DFT results

Li₄GaRuO₆ (No. 5) by DFT (r2SCAN) => closest Ru–O contact distance 1.95 Å, closest Ga–O contact distance 1.98 Å, closest Li–O contact distance 2.04 Å
Cd₂Nb₂O₇ (No. 227) by r²SCANh => atomic volume 12.6 Å3/atom; vs experiment: volume 12.67 Å³/atom (diffraction)
Ta₂MoC₂Si (No. 107) by DFT (PBEsol) => atomic volume 13.2 Å3/atom
La₂YCl₃ (No. 12) by HSE06+D3(BJ) => E_f -1.68 eV/atom